PBE+U predicts that Na2WO4 in Fd-3m has an average volume per atom of 14 A^3/atom. When it is measured, the volume is 13.59 Å³/atom (298 K, diffraction).
r2SCAN gives a (112)-oriented surface of magnesium chromate(VI) in Cmcm (non-spin-polarized) a γ_surf of 0.6 J/m2.
r2SCAN predicts that SrFe2NAs in Cmcm has a DOS within ~0.2 eV of E_F of 0.652 states/eV per atom, a G_VRH of 82.12 GPa, a Young's modulus E in the Hill approximation of 206.0 GPa, a ν_VRH of 0.254, a speed of sound (longitudinal, polycrystalline) of 6.061 km s⁻¹ and an isotropic aggregate V_S of 3.480 km s⁻¹.
HSE06 gives CsAg2F3 in Immm a lowest optical phonon frequency at Γ (imaginary shown as negative) of 39.49 cm⁻¹.
r2SCAN predicts that La2Pd5Pt in Pbam has a La 5d partial density of states at the Fermi level per eV per La atom of 0.32, a La 4f partial density of states at the Fermi level per eV per La atom of 0.028, a Pd 4d partial density of states at the Fermi level per eV per Pd atom of 0.056 and a Pt 5d partial density of states at the Fermi level per eV per Pt atom of 0.080.
r2SCAN predicts that dysprosium sesquioxide in Ia-3 has an optical dielectric constant of 3.80, an ionic dielectric constant of 9.04, a refractive index n of 1.95, a refractive index anisotropy (Δn) of 0.000, a R (below E_g) of 0.104 and an optical polarizability of 8.57 Å³ per formula unit. Experiment gives it a refractive index of 1.974 (C, at 589 nm). Experiment gives Dy2O3 (Ia-3) an electronic permittivity of 3.42 (optical region, evaporated thin film).
r²SCAN+rVV10 with HSE06 band edges gives an Ag-site vacancy in C6H4Ag2N8 in Pna21 (Wyckoff position 4a (0.15, 0.79, 0.39)) (remark: further charges may be stable) an acceptor level (0/-) above E_v of 1.38 eV and an acceptor level (0/-) below E_c of 1.47 eV.
HSE06 + SOC predicts that holes in GeO in Pca21 has a Seebeck coefficient S at T = 600 K and doping concentration 1e+18 cm⁻³ of 584 uV/K, a Seebeck coefficient S at T = 600 K and doping concentration 1e+19 cm⁻³ of 386 uV/K, a Seebeck coefficient S at T = 600 K and doping concentration 1e+20 cm⁻³ of 195 uV/K and a Seebeck coefficient S at T = 600 K and doping concentration 1e+21 cm⁻³ of 55 uV/K.
r2SCAN gives CdZnSb3As in P41 a heat of formation of -0.1 eV/atom.
r2SCAN predicts that Ba3LaInW2O12 in R3m has a number of 5s electrons per indium atom in filled states of 0.5, a normalized first moment of the occupied In 5s projected density of states about the VBM of -5.56 eV, a number of 5p electrons per indium atom in filled states of 0.7, a normalized first moment of the occupied In 5p projected density of states about the VBM of -3.53 eV, a number of 5d electrons per tungsten atom in filled states of 3.1 and a normalized first moment of the occupied W 5d projected density of states about the VBM of -4.00 eV.
r²SCAN + SOC predicts that C7H13N3 in P-1 has a r2SCAN band gap with spin-orbit coupling of 4.24 eV.
HSE06 gives a statistically disordered mixed crystal of In0.75Y0.25TaO4 in P2/c a calculated bandgap energy of 5.4 eV.
r2SCAN predicts that NbCuGeSi in P4/nmm has an elastic tensor component C11 of 283 GPa, an elastic tensor component C12 of 129 GPa, an elastic tensor component C13 of 105 GPa, an elastic tensor component C33 of 235 GPa, an elastic tensor component C44 of 112 GPa and an elastic tensor component C66 of 128 GPa.
r2SCAN gives Zr4NiCu in I422 a B_0 of 118 GPa.
r²SCAN+rVV10 gives Tl3Ce2US6 in C2/m a formation energy relative to the convex hull of 44 meV per atom, an atomization energy per atom of 4.91 eV/atom and a theoretical density of 6.59 g/cm3.
r²SCAN+U gives MgGaCrO4 in P4122 a valence-band separation E_v1 − E_v2 within the VBM spin channel of 0.00 eV.
r2SCAN gives a neutral Co-site vacancy in IrCoNiAl3 in Amm2 (vs. pure elements, 24 atoms/cell) an E_form of 1.0 eV.
HSE06 + SOC predicts that holes in AgNbO(SeO3)2 in Cmcm (remark: The holes are so heavy that they may hop rather than move in bands, which the calculation assumes) has a Seebeck coefficient S at T = 300 K and doping concentration 1e+18 cm⁻³ of 752 uV/K, a Seebeck coefficient S at T = 300 K and doping concentration 1e+19 cm⁻³ of 554 uV/K, a Seebeck coefficient S at T = 300 K and doping concentration 1e+20 cm⁻³ of 356 uV/K and a Seebeck coefficient S at T = 300 K and doping concentration 1e+21 cm⁻³ of 163 uV/K.
r²SCAN + SOC predicts that Zr2V3Mn in R-3m has a m_orb(V) for M ∥ c of -0.018 μB.
r²SCAN+DMFT at 600 K with a fixed double counting, paramagnetic predicts that HfTaCo2 in Fm-3m (double counting: fixed, bands: r2scan, kelvin: 600) has a DMFT spectral gap in the paramagnetic state of 0.0 eV, a largest long-lived local moment of the paramagnet along a single axis from dynamical mean-field theory of 0.51 μB and a max. local √⟨m_z²⟩ (DMFT) of 1.48 μB.
PBEsol gives HgZn3STe3 in R3m (-0.75% biaxial strain in the (0001) plane) an average volume per atom of 27 A^3/atom.
r2SCAN gives LaBiO2S in P3m1 a modulus of rigidity (G) of 43.4 GPa, a modulus of elasticity in tension of 114 GPa, a Poisson coefficient of 0.32, a theoretical density of 7.12 g/cm3, a bulk modulus −V(∂P/∂V) of 104 GPa and an elastic anisotropy index Aᵁ of 0.11.
PBEsol predicts that NaVBr6 in F-43m has a k (193 nm) of 0.149.
r2SCAN predicts that Nb13In2 in P-1 has an elastic tensor component C11 of 223 GPa, an elastic tensor component C12 of 125 GPa, an elastic tensor component C13 of 133 GPa, an elastic tensor component C22 of 212 GPa, an elastic tensor component C23 of 140 GPa and an elastic tensor component C33 of 214 GPa.